{"compound": "orthorhombic Ca-Pt-Au compound Ca3PtAu2", "space_group": "Cmmm", "method": "r2SCAN meta-GGA", "ΔE_hull [meV per atom]": 40, "energy of cohesion [eV atom⁻¹]": 4.00, "N(EF) [per eV per atom]": 0.53, "γ_bare [mJ/(mol K²)]": 7.50, "calculated density [g/cm^3]": 8.70, "formation energy with SOC [eV atom⁻¹]": -0.843}
{"compound": "Ni2AgZn3", "space_group": "P4/mmm", "method": "r2SCAN meta-GGA", "ΔE_hull [meV per atom]": 19, "energy of cohesion [eV atom⁻¹]": 2.94, "N(EF) [per eV per atom]": 0.34, "γ_bare [mJ/(mol K²)]": 4.74, "calculated density [g/cm^3]": 9.04}
{"compound": "rhombohedral Y-Rh-Sn compound Y3Rh4Sn", "space_group": "R-3m", "method": "r2SCAN meta-GGA", "ΔE_hull [meV per atom]": 49, "energy of cohesion [eV atom⁻¹]": 5.49, "N(EF) [per eV per atom]": 0.72, "γ_bare [mJ/(mol K²)]": 13.60, "calculated density [g/cm^3]": 8.70, "formation energy with SOC [eV atom⁻¹]": -0.813}
{"compound": "hexagonal yttrium palladium phosphide Y2Pd6P3", "space_group": "P-62m", "method": "r2SCAN meta-GGA", "ΔE_hull [meV per atom]": 27, "energy of cohesion [eV atom⁻¹]": 4.88, "N(EF) [per eV per atom]": 0.40, "γ_bare [mJ/(mol K²)]": 10.4, "calculated density [g/cm^3]": 8.05}
{"compound": "orthorhombic Sr2GeTeSe5", "space_group": "Cmc2_1", "method": "r2SCAN+rVV10", "ΔE_hull [meV per atom]": 94, "energy of cohesion [eV atom⁻¹]": 3.76, "N(EF) [per eV per atom]": 0.11, "γ_bare [mJ/(mol K²)]": 2.25, "calculated density [g/cm^3]": 5.12, "formation energy with SOC [eV atom⁻¹]": -1.094}
{"compound": "triclinic Ti-Mo compound Ti5Mo", "space_group": "P-1", "method": "r2SCAN meta-GGA", "ΔE_hull [meV per atom]": 33, "energy of cohesion [eV atom⁻¹]": 4.85, "N(EF) [per eV per atom]": 1.10, "γ_bare [mJ/(mol K²)]": 15.54, "calculated density [g/cm^3]": 5.52}
{"compound": "Ta3Sb", "space_group": "Pm-3n", "measured": "Sommerfeld coefficient = 4.28 mJ/(mol K²) (in a somewhat non-stoichiometric sample, from the heat capacity, on a sintered polycrystal)", "method": "r2SCAN meta-GGA", "ΔE_hull [meV per atom]": 0.0, "energy of cohesion [eV atom⁻¹]": 6.77, "N(EF) [per eV per atom]": 0.30, "γ_bare [mJ/(mol K²)]": 2.80, "calculated density [g/cm^3]": 15.08, "formation energy with SOC [eV atom⁻¹]": -0.174}
{"compound": "monoclinic strontium calcium lanthanum sulfide SrCa2LaS4", "space_group": "P2/m", "method": "r2SCAN meta-GGA", "ΔE_hull [meV per atom]": 52, "energy of cohesion [eV atom⁻¹]": 5.12, "N(EF) [per eV per atom]": 0.26, "γ_bare [mJ/(mol K²)]": 4.80, "calculated density [g/cm^3]": 3.66}